Simulation summary

CaLa2MnO6 (space group R-3) was studied in r²SCAN+U, where its net magnetization equals 0.0 μB per atom.
Within DFT-r2SCAN, Fe$_3$Al$_2$Si$_3$ (space group P$\bar{1}$) (at T = 300 K) is found to have an a-axis phonon thermal conductivity κ$_{ph}$ of 11 W m⁻¹ K⁻¹, a LTC along the b-axis of 12 W m⁻¹ K⁻¹ and a κ$_L$,c of 11 W m⁻¹ K⁻¹.
Within DFT-HSE06, bismuth pentafluoride (space group I4/m) is found to have a theoretical VBM–CBM gap of 4.1 eV.
Within r²SCAN+U, CuCr$_2$PuO$_8$ (space group Cmmm) is found to have a spontaneous magnetization of 0.45 T and a spin polarization at the Fermi level of 100 %.
FePtSi$_2$ (space group Pmc2$_1$) was studied in DFT-r2SCAN, where its net magnetization equals 0.0 μB per atom.
Sr$_2$Cr$_2$F$_{10}$·H$_2$O (space group Cmce) was studied in r²SCAN+U, where its net magnetization equals 0.0 μB per atom.
Within DFT-r2SCAN, Zr2VFe5B2 (space group P4/mbm) is found to have an intraband plasma frequency of 2.54 eV, an RMS Fermi velocity of 1.97 ×10⁵ m/s, a ρλ of 17.7 ×10⁻¹⁶ Ω m², a minimum plasma frequency of 1.60 eV, a Drude plasma energy (maximum over directions) of 3.78 eV and a ρ$_{0λ}$ along the best axis of 9.25 ×10⁻¹⁶ Ω m².
bismuth oxysulfide (space group P$\bar{3}$m1) was studied in DFT-r2SCAN, where its closest Bi–O contact distance equals 2.32 Å and its closest Bi–S contact distance equals 2.97 Å.
Within DFT-r2SCAN, ScAgAs$_2$ (space group P4/nmm) is found to have a theoretical density of 6.71 g/cm³.
Ba$_2$CoTeO$_6$ (space group Fm$\bar{3}$m) was studied in r²SCAN+U, where its closest Te–O contact distance equals 1.94 Å, its closest Co–O contact distance equals 2.14 Å and its closest Ba–O contact distance equals 2.89 Å.
An interstitial H atom in Y$_3$ScO$_6$ (space group R$\bar{3}$) (growth conditions most conducive to defect formation) was studied in r²SCAN with HSE06 band edges (remark: further charges may be stable), where its midgap formation energy equals 1.24 eV.
Within DFT-r2SCAN, a (100)-oriented surface of Sc$_2$InS$_4$ (space group Fd$\bar{3}$m) is found to have a surface formation energy of 0.4 J/m2.
YNi$_2$Si$_2$ (space group P4/nmm) was studied in DFT-r2SCAN, where its 4d-projected electron count per Y site in the occupied bands equals 2.3, its centre of gravity of the occupied Y 4d states with respect to the Fermi energy equals -2.93 eV, its 3d-projected electron count per Ni site in the occupied bands equals 8.9, its centre of gravity of the occupied Ni 3d states with respect to the Fermi energy equals -2.44 eV, its 3p-projected electron count per Si site in the occupied bands equals 3.0 and its centre of gravity of the occupied Si 3p states with respect to the Fermi energy equals -3.67 eV.
Within DFT-r2SCAN, NaLi$_2$YBi$_2$ (space group P$\bar{3}$m1) is found to have a magnitude of C$_Q$(Li) of 0.046 MHz, a Li NQR frequency ν$_{NQR}$ (highest line) of 0.023 MHz, a V$_{zz}$ at the Y nucleus of -0.89 ×10²¹ V/m², an EFG asymmetry (Y) of 0.00, a V$_{zz}$ at the Bi nucleus of 3.30 ×10²¹ V/m² and an EFG asymmetry (Bi) of 0.00.
Within DFT-r2SCAN, YIr$_6$Ge$_4$ (space group P$\bar{6}$m2) is found to have an intraband plasma frequency of 2.59 eV, an RMS Fermi velocity of 3.41 ×10⁵ m/s, a ρλ of 29.4 ×10⁻¹⁶ Ω m², a minimum plasma frequency of 2.34 eV, a Drude plasma energy (maximum over directions) of 3.04 eV and a ρ$_{0λ}$ along the best axis of 24.1 ×10⁻¹⁶ Ω m².
Electron carriers in Ba$_4$ZrO$_6$ (space group R$\bar{3}$c) was studied in r²SCAN+SOC (remark: The electrons are so heavy that they may hop rather than move in bands, which the calculation assumes), where its peak thermoelectric power factor per relaxation time at 300 K equals 13 ×10¹⁰ W/(m K² s), its peak thermoelectric power factor per relaxation time at 600 K equals 18 ×10¹⁰ W/(m K² s) and its peak thermoelectric power factor per relaxation time at 900 K equals 21 ×10¹⁰ W/(m K² s).
ordered Sr$_{0.5}$Ca$_{0.5}$Sn$_3$ (space group R$\bar{3}$m) was studied in DFT-r2SCAN, where its Sr-4d N(E$_F$) per eV per Sr atom equals 0.32, its Ca-3d N(E$_F$) per eV per Ca atom equals 0.24, its Sn-5s N(E$_F$) per eV per Sn atom equals 0.057 and its Sn-5p N(E$_F$) per eV per Sn atom equals 0.37.
cubic tin telluride was studied in r²SCAN+rVV10, where its mean atomic volume equals 32 Å^3/atom. Experimentally, it has a volume of 31.11 Å³/atom (diffraction).
Within r²SCAN+rVV10, C$_{12}$H$_{12}$FNO$_3$ (space group P$\bar{1}$) is found to have an energy above the convex hull of 242 meV per atom, an E$_{coh}$ of 4.96 eV/atom and a theoretical density of 1.51 g/cm³.
Within DFT-HSE06, Y$_2$Sc$_2$Sn$_2$C (space group I4/mmm) is found to have a theoretical band gap with SOC of 0.00 eV.
Within DFT-r2SCAN, NiPS (space group P21/c) is found to have a V$_{zz}$ at the Ni nucleus of -2.64 ×10²¹ V/m², an EFG asymmetry (Ni) of 0.25, a magnitude of C$_Q$(Ni) of 10.3 MHz, a Ni NQR frequency ν$_{NQR}$ (highest line) of 5.22 MHz, a V$_{zz}$ at the P nucleus of 5.96 ×10²¹ V/m² and an EFG asymmetry (P) of 0.79.
Within DFT-r2SCAN, YCoMn (space group Pmma) (remark: doubtful: a missing or small moment may come from starting with too little spin, or none) is found to have an E$_f$ of 0.2 eV/atom.
CaLaMg (space group P4/nmm) was studied in DFT-r2SCAN, where its modulus of elasticity in shear equals 17.0 GPa, its Young modulus equals 41.5 GPa, its Poisson's ratio ν equals 0.22, its theoretical density equals 3.27 g/cm³, its bulk modulus −V(∂P/∂V) equals 24.8 GPa and its Ranganathan–Ostoja-Starzewski anisotropy index equals 1.6.
Within r²SCAN+rVV10, glassy Si-O-N (N/(N+O) = 0.29) (remark: a learned potential made the glass; the cells have voids) is found to have a mass per unit volume of 2.42 g/cm³.
Within DFT-r2SCAN, Sc$_2$RhPt$_5$ (space group Pbam) is found to have a mean atomic volume of 16 Å^3/atom.
Within DFT-HSE06, ZnCoSi2O6 (space group Pbca) is found to have a largest sphere-integrated Co moment magnitude of 2.58 μ_B.
Within DFT-r2SCAN, Ba6Zn5In (space group Cmmm) is found to have an intraband plasma frequency of 3.54 eV, an RMS Fermi velocity of 5.16 ×10⁵ m/s, a ρλ of 21.3 ×10⁻¹⁶ Ω m², a minimum plasma frequency of 3.13 eV, a Drude plasma energy (maximum over directions) of 3.81 eV and a ρ$_{0λ}$ along the best axis of 18.5 ×10⁻¹⁶ Ω m².
MnAu$_3$In (space group P2$_1$/m) was studied in DFT-r2SCAN, where its resistivity–mean free path product along the worst axis equals 44.5 ×10⁻¹⁶ Ω m².
the ZrSi$_2$/Si(001) interface, with Pt segregated at the interface was studied in r²SCAN with HSE06 band edges (remark: this method failed its lab check), where its n-type SBH equals 0.30 eV and its p-type SBH equals 0.82 eV.
Within DFT-r2SCAN, CaCuN (space group P4$_2$/mmc) is found to have a band center of the strongest IR absorption of 726 cm⁻¹, an intensity of the strongest IR band of 1814 km/mol, a total IR intensity of 2678 km/mol and a highest polar LO phonon frequency of 784 cm⁻¹.
Mg$_3$Ni$_3$PdO$_8$ (space group R$\bar{3}$m) was studied in r²SCAN+U, where its pressure coefficient of the band gap dE_g/dP equals -9.2 meV/GPa, its theoretical volumetric deformation potential of the energy gap equals 1.50 eV, its theoretical volume deformation potential of the minimum direct band gap equals 1.08 eV, its logarithmic volume derivative of the magnetic moment equals -0.02 and its bulk modulus −V(∂P/∂V) equals 162 GPa.
Within r²SCAN+rVV10, RbHgTlTe (space group F-43m) is found to have a CBM effective mass of 0.45 m₀.